Simulation summary

C18H8N4O2 in C2/m, at 1 GPa by r²SCAN+D3(BJ) → lattice constant a 10.20 Å, b 15.82 Å, cell length c 3.608 Å, ρ 1.784 g/cm3, average nearest-neighbour interatomic distance 1.200 Å, shortest H–X distance (X in the first shell) 1.082 Å; vs observed: C18H8N4O2 (C2/m): a = 10.591, b = 16.035, c = 3.802 Å (296 K, X-ray diffraction, on the paper's own axes)
Cu2MgS4Si in #121, +2.25% biaxial strain in the (001) plane by DFT-r2SCAN → lattice constant a 5.513 Å, cell length c 9.927 Å, ρ 3.387 g/cm3, average nearest-neighbour interatomic distance 2.233 Å, shortest Cu–X distance (X in the first shell) 2.312 Å, largest Cu–ligand distance in the first coordination shell 2.312 Å; vs observed: unstrained Cu2MgS4Si (phase not stated): density = 3.392 g/cm³ (X-ray density, orthorhombic)